Calculated properties

crystal, symmetry, case, functional, remark, result, experiment
Cs2YHg3F12, R-3m, -, DFT-r2SCAN, -, DOS at E_F with SOC 0.19 per eV per atom, -
CoSbS, Pbca, "(001) surface, ending in S over Co, from the bulk band edges", DFT-r2SCAN, -, E_vac − E_CBM 4.70 eV, -
Mg(NO₃)₂·2H₂O, P2₁/c, -, r2SCAN+rVV10, -, vibrational free energy at 50 K 158 meV/atom; vibrational free energy at 100 K 156 meV/atom; vibrational free energy at 200 K 149 meV/atom; vibrational free energy at 298 K 136 meV/atom; vibrational free energy at 600 K 69 meV/atom; vibrational free energy at 1000 K -63 meV/atom, -
hexagonal perovskite Ba₅O₁₅Ta₄, -, -, r2SCAN shifted to the HSE06 gap, -, long-wavelength index of refraction 2.06; ε_inf 4.26; index of refraction n for 589 nm light 2.11; birefringence in the long-wavelength limit 0.079; Δn at 589 nm 0.085; Abbe coefficient 34, -
Co₃NiO₈, C2/m, -, r2SCAN+U shifted to the HSE06 gap, -, index of refraction at 50° to the a-axis for a wavelength of 589 nm 3.14; refractive index for 589 nm light polarised parallel to the b-axis 3.15; principal index of refraction at λ = 589 nm with vibration direction 16° from c 3.19, -
GaNi₂Ti, P4/mmm, lattice fixed to that of TiNi₂Al, PBEsol+DMFT, -, maximum dynamically screened moment of a d shell in the paramagnetic state 0.145 μ_B; largest instantaneous d-shell magnetic moment 1.607 μ_B; quasi-particle mass in units of the bare band mass 1.266, -
Ag₃AsO₄, R3c, uniaxially strained by +1% along [112̄0], CAM-B3LYP, -, calculated E_g 4.50 eV, "unstrained Ag3AsO4 (P-43n): band gap = 1.55 eV (powder, diffuse reflectance)"
AsBaSe₂, C2, electrons, r2SCAN + spin-orbit coupling, -, highest power factor normalised by the relaxation time at 300 K 6.8 ×10¹⁰ W/(m K² s); highest power factor normalised by the relaxation time at 600 K 19 ×10¹⁰ W/(m K² s); highest power factor normalised by the relaxation time at 900 K 31 ×10¹⁰ W/(m K² s), -
ordered TiGe₀.₅Si₁.₅, Pmmn, O interstitial (Oᵢ), DFT-r2SCAN, -, binding energy E_b of one inserted O atom 1.05 eV; lattice volume expansion due to a single oxygen interstitial 12.9 Å³; change in the cell's net magnetic moment due to a single oxygen interstitial 0.00 μ_B, -
MgPb₂S₄Sn, R3̄m, -, optB86b-vdW, doubtful: it includes the strain energy of another functional's geometry, ΔE_f -0.85 eV per atom, -
ZB AsGa, -, Ga vacancy paired with Se substituting for As (V_Ga–Se_As), DFT-HSE06, -, (0/1−) charge transition level above the VBM 0.26 eV; (0/1−) charge transition level below the CBM 1.09 eV; (1−/2−) charge transition level above the VBM 0.46 eV; (1−/2−) charge transition level below the CBM 0.89 eV, -
1T-Se₂V, P3̄m1, "+2% uniaxial deformation along [0001], cell otherwise fixed", r2SCAN+D3(BJ), -, lowest zone-centre optic mode frequency (negative when imaginary) 122.0 cm-1, -
Cl₅Cs₂FNb, I4mm, -, r2SCAN+rVV10, -, ΔE_f -2.27 eV per atom, -
AlCoSc₄, F4̄3m, -, DFT-r2SCAN, the magnetic order is undecided, magnetization M 0.05 μ_B/atom, -
Al₅CuY₃, P6̄2m, -, SCAN+rVV10, -, atomic volume 20.0 Å³ per atom, -
AgInO₈Se₂, C2/m, -, DFT-r2SCAN, -, maximum polar-mode LO frequency ω_LO 960 cm-1, -
Ir₂SnTi, I4/mmm, -, DFT-r2SCAN, -, number of electrons in occupied 5p states per Sn atom 2.9; mean energy of the filled tin 5p states measured from the Fermi level -5.04 eV, -
As₅Se₈, F4̄3m, -, r2SCAN+rVV10, "metallic, and in good metals electrons carry most of the heat", K/μ 5.41; longitudinal sound velocity 3.10 km s⁻¹; shear-wave speed c_s 1.19 km s⁻¹; Debye sound velocity v_D 1.35 km s⁻¹; Debye temperature T_D 136 K; minimum lattice contribution to the thermal conductivity 0.35 W m-1 K-1, -
trigonal AgMgGaF6, "P-31c, no. 163", Ag-site Pr, DD-RSH-CAM, further charges may be stable; 4f levels left out, (2+/1+) charge transition level above the VBM 6.99 eV; (2+/1+) charge transition level below the CBM 1.64 eV, -
La₃PdRh₈, R3̄m, -, DFT-r2SCAN, -, real part of the dielectric constant at a wavelength of 633 nm -10; ε″(633 nm) 29, -
Ge₃Sr₅, I4/mcm, "neutral Ge vacancy (V_Ge), 8h position, fractional coordinates 0.39, 0.89, 0, under germanium-rich conditions", DFT-r2SCAN, -, defect formation energy without geometry optimisation 2.33 eV, -
CaGaPtSn, Cmc2₁, -, DFT-r2SCAN, -, principal EFG component V_zz at the Ca site 2.48 ×10²¹ V/m²; Ca quadrupolar asymmetry parameter η_Q 0.97; magnitude of e²qQ/h at the Ca site 2.45 MHz; highest NQR transition frequency for Ca 0.472 MHz; principal EFG component V_zz at the Ga site 7.52 ×10²¹ V/m²; Ga quadrupolar asymmetry parameter η_Q 0.00, -
La₂N₄SrTi, Cmcm, -, DFT-r2SCAN, -, elastic modulus c11 187 GPa; elastic modulus c12 49.1 GPa; elastic modulus c13 72.7 GPa; elastic modulus c22 158 GPa; elastic modulus c23 66.2 GPa; elastic modulus c33 202 GPa, -
AlCo(112̄0) surface, P3m1, 8.0 Å slab, PET-OMat-S (machine-learned potential), -, surface energy γ 1.61 J/m2, -